## yttrium cobalt aluminum sulfide (Y$_3$CoAlS$_7$) in P6$_3$, #173
PBEsol+DMFT results
Sommerfeld parameter γ: 36.06 mJ/(mol K²)

## yttrium iron germanide (YFe$_2$Ge$_2$) in I4/mmm, #139
PBEsol+DMFT results
Sommerfeld parameter γ: 21.415 mJ/(mol K²)
observed: Sommerfeld coefficient 100 mJ/(mol K²) (roughly)

## As2 Ba1 O6 in P$\bar{3}$1m, #162
r2SCAN meta-GGA results
isochoric molar heat capacity at 50 K: 26.1 J/(mol K)
isochoric molar heat capacity at 100 K: 60.3 J/(mol K)
isochoric molar heat capacity at 200 K: 119.7 J/(mol K)
isochoric molar heat capacity at 298 K: 158.4 J/(mol K)
isochoric molar heat capacity at 600 K: 203.4 J/(mol K)
isochoric molar heat capacity at 1000 K: 216.0 J/(mol K)

## Bi(HSeO3)(SeO3) in Cc
r2SCAN+rVV10 results
isochoric molar heat capacity at 50 K: 50 J/(mol K)
isochoric molar heat capacity at 100 K: 94 J/(mol K)
isochoric molar heat capacity at 200 K: 147 J/(mol K)
isochoric molar heat capacity at 298 K: 178 J/(mol K)
isochoric molar heat capacity at 600 K: 218 J/(mol K)
isochoric molar heat capacity at 1000 K: 234 J/(mol K)

## dmitryivanovite (CaAl$_2$O$_4$)
r2SCAN meta-GGA results
phonon entropy at 50 K: 5.6 J/(mol K)
phonon entropy at 100 K: 25.2 J/(mol K)
phonon entropy at 200 K: 70.7 J/(mol K)
phonon entropy at 298 K: 112.7 J/(mol K)
phonon entropy at 600 K: 210.7 J/(mol K)
phonon entropy at 1000 K: 294.0 J/(mol K)
observed: standard entropy 114 J/(mol K) (298 K)

## Mo2RhPt in P4/mmm
PBEsol+DMFT results
Sommerfeld parameter γ: 7.928 mJ/(mol K²)

## La-Mg-Ni compound LaMgNi$_{10}$ in Pmmm, #47
r2SCAN meta-GGA results
E$_{hull}$: 58 meV/atom
cohesion energy: 4.45 eV/atom
density of states at the Fermi energy: 0.80 per eV per atom
band-structure Sommerfeld coefficient γ$_{band}$: 22.6 mJ/(mol K²)
crystal density: 7.84 g/cm³

## Sr-Ca-Pd compound Sr$_2$CaPd in Pnma, #62
r2SCAN, harmonic, at constant volume results
r2SCAN harmonic phonon heat capacity at 298 K: 98.0 J/(mol K)

## Mn3O5 in P-1
r2SCAN+U results
E$_{hull}$: 38 meV/atom
density of states at the Fermi energy: 0.24 per eV per atom
band-structure Sommerfeld coefficient γ$_{band}$: 4.56 mJ/(mol K²)
crystal density: 4.91 g/cm³

## Nb-Cr-Ir compound NbCrIr$_6$ in P4/mmm, #123
PBEsol+DMFT results
Sommerfeld parameter γ: 36.032 mJ/(mol K²)

## TiVGe in I4/mmm, +0.5% uniaxial strain along [100]
PBEsol+DMFT results
Sommerfeld parameter γ: 4.908 mJ/(mol K²)

## calcium gold nickel germanide (CaAuNiGe$_2$) in I$\bar{4}$m2, #119
PBEsol+DMFT results
Sommerfeld parameter γ: 7.675 mJ/(mol K²)